compound	symmetry	system	experimental value	method	remark	result
AgScSn₂Te₄	P2/m	-	-	r2SCAN+rVV10	-	elastic stiffness constant C44 38.1 GPa; elastic stiffness constant C55 34.3 GPa; elastic stiffness constant C66 23.0 GPa; elastic stiffness constant C15 -11.2 GPa; elastic stiffness constant C25 12.8 GPa; elastic stiffness constant C35 -2.1 GPa
modified spinel Mg₂O₄Si (120)	-	terminated by 2 O (out of Mg₄O₈) over Si, Mg₄O₆ (out of Mg₄O₈) and Si, from the bulk band edges	-	HSE	-	valence band maximum below the vacuum level 7.95 eV
Cd5S2Se3	R-3m	-	-	SevenNet-0 (machine-learned potential)	-	volume per atom 22.6 A^3/atom
AsCoP	Pbca	-	-	r²SCAN	-	volume per atom 14.0 A^3/atom
Sr5As2P6	C2/m	at 300 K	-	r2SCAN+rVV10	-	κ_ph ∥ a 2.9 W/(m·K); b-axis lattice thermal conductivity 3.1 W/(m·K); phonon thermal conductivity parallel to c 3.2 W/(m·K)
rock-salt CaSe	Fm3̄m	structure from r2SCAN with the rVV10 vdW correction	band gap = 3.85 eV	QSGW	-	calculated energy gap 4.53 eV
TiSi2C3	P3m1	at 10 GPa	-	GGA-PBEsol	without LO-TO splitting	highest optical phonon frequency at Γ 868 cm^-1
AuInZn₁₁	C2/m	-	-	r²SCAN	-	imaginary part of the dielectric constant due to interband transitions at 3 eV 8.1; imaginary part of the dielectric constant due to interband transitions at 5 eV 1.9
GeMnO₃ ilmenite	-	-	-	GGA-PBEsol	-	wavenumber of the lowest-lying optical phonon at the Brillouin zone centre (negative if imaginary) 147.5 cm^-1
PSbSr₂Zn	P2₁/m	hole self-trapping	-	r2SCAN+rVV10	no self-trapped carrier was found	self-trapping energy 0.00 eV
FeNi6Pt	P4/mmm	-	-	r²SCAN	-	shear modulus μ 94.3 GPa; modulus of elasticity 247 GPa; Poisson coefficient 0.31; mass density 11 g cm⁻³; bulk modulus under hydrostatic loading 219 GPa; universal anisotropy index A^U 0.64
F₅GaIn₂	C2/c	-	-	r2SCAN+rVV10	-	monolayer thickness t (top to bottom atomic plane) 4.67 Å; d_interlayer (bulk) 7.41 Å; shortest interatomic distance between layers 3.50 Å
In₃PdPt₂Zr₃	P6̄2m	-	-	r²SCAN	-	mean ε2 over 800–2500 nm (interband only, no Drude term) 24
PrCoGe3	I4mm	(100) surface, 4.2 Å film	-	GGA-PBEsol	doubtful	surface formation energy 1.24 J/m2
SrIn2As2O7	R32	-	-	r²SCAN	-	size of the In NMR quadrupolar coupling C_Q 159 MHz; highest pure quadrupole resonance frequency of indium 26.6 MHz; V_zz(As) -24.5 ×10²¹ V/m²; η of the EFG at As 0.00; size of the As NMR quadrupolar coupling C_Q 185 MHz; highest pure quadrupole resonance frequency of arsenic 92.3 MHz
AlNbPdPt	P4mm	-	-	r²SCAN	-	V_zz(Nb) -1.46 ×10²¹ V/m²; η of the EFG at Nb 0.00; size of the Nb NMR quadrupolar coupling C_Q 11.3 MHz; highest pure quadrupole resonance frequency of niobium 1.89 MHz; V_zz(Pd) 2.51 ×10²¹ V/m²; η of the EFG at Pd 0.00
CaHf₂MgN₄	R3̄m	neutral N monovacancy	-	r²SCAN	-	vacancy-induced Δμ_tot 0.00 μB
ordered SrTe₀.₅S₀.₅	R3̄m	-	-	r2SCAN+rVV10 shifted to the HSE06 gap	-	static refractive index n(0) 2.23; electronic part of the relative permittivity (ε_el) 4.99; n(589 nm) 2.37; long-wavelength refractive-index anisotropy 0.009; birefringence (λ = 589 nm) 0.001; photon energy hν at the 1 per micron onset of direct absorption 3.10 eV
Mg₄Pd₅Sn	P4/mmm	-	-	r²SCAN	-	V_zz(Sn) -9.00 ×10²¹ V/m²; η of the EFG at Sn 0.00
S₆Sc₃Y	P2₁/m	-	-	HSE06+SOC	-	ratio of electrical conductivity to relaxation time at 900 K without doping 0.00034 ×10¹⁸ per Ω m s
ordered SnS₀.₈Se₀.₂	I4/m	-	-	GGA-PBEsol	-	elastic stiffness constant C44 17.26 GPa; isotropic Poisson ratio (VRH) 0.277; longitudinal wave speed c_L in a polycrystal 4.304 km s⁻¹; polycrystalline shear wave velocity 2.393 km s⁻¹; Debye characteristic temperature from elastic data 274.0 K
CaIn₉Ir₂	P6/mmm	-	-	MACE-MPA-0 (machine-learned potential)	-	bulk modulus B_0 55 GPa
zinc-blende GaN	F4̄3m	uniaxially strained by -2.4% along [110]	unstrained GaN (cubic, F-43m): band gap = 3.23 eV (300 K)	HSE06@PBE	-	calculated minimum direct energy gap 2.979 eV
Ca₃InMg₂Pt₃	Amm2	-	-	r²SCAN	-	shear modulus μ 31.2 GPa; modulus of elasticity 81.9 GPa; Poisson coefficient 0.31; mass density 7.34 g cm⁻³; bulk modulus under hydrostatic loading 72.5 GPa; universal anisotropy index A^U 0.39
glassy Si₀.₅₈Ta₀.₃₂Mg₀.₁O₂.₀₆	-	-	-	r²SCAN	a learned potential made the glass	formation energy -2.919 eV/atom
amorphous Si57Al23Mg20 oxide	-	-	-	a learned potential	-	ρ 2.490 g cm⁻³; number of atoms per unit volume 74.514 atoms/nm³; mean cation co-ordination number 4.208
Al₃GaNb₄Ta₂	Immm	-	-	r2SCAN+rVV10	-	calculated energy gap 0.00 eV
K₃Mn₂O₈	C2/m	-	-	HSE	-	calculated minimum direct energy gap 0.33 eV
PdBr2	Pnma	-	-	r2SCAN+rVV10	-	phononic thermal conductivity κ_ph parallel to the crystallographic a axis at 300 K from the BTE at the r2SCAN level 4.12 W/(m·K); lattice thermal conductivity along the b axis at 300 K (BTE, r2SCAN) 0.61 W/(m·K); c-axis lattice thermal conductivity at 300 K from the Boltzmann transport equation with r2SCAN 0.84 W/(m·K); phonon MFP at 50% of cumulative κ_L at 300 K from the Boltzmann transport equation with r2SCAN 9.6 nm; isotropic average of the lattice thermal conductivity tensor at 300 K without isotopic disorder (phonon Boltzmann equation, r2SCAN meta-GGA) 1.93 W/(m·K); four-phonon contribution to the total scattering rate of heat-carrying phonons at 300 K (BTE, r2SCAN) 19.7 %
Rb3Nb2AsSe11	Cc	-	-	r2SCAN+rVV10	-	electron DOS effective mass 2.9 m_0; effective density of states in the conduction band at 300 K 1.2e+20 per cm³; energy offset of the second conduction band from the first 0.00 eV; hole effective mass m_h* 5.6 m_0; valence-band density-of-states effective mass 8.1 m_0; hole effective density of states (Nv) at 300 K 5.8e+20 per cm³
La₂O₆RhSr	P2₁/c	-	-	r²SCAN	-	hole effective density of states (Nv) at 300 K 4.9e+19 per cm³; splitting between the top valence band and the next same-spin band 0.03 eV; depth of the opposite-spin valence-band top below the VBM 0.24 eV
tetragonal F₂HK	-	-	volume = 13.68 Å³/atom (diffraction)	revPBE	-	volume per atom 15.7 A^3/atom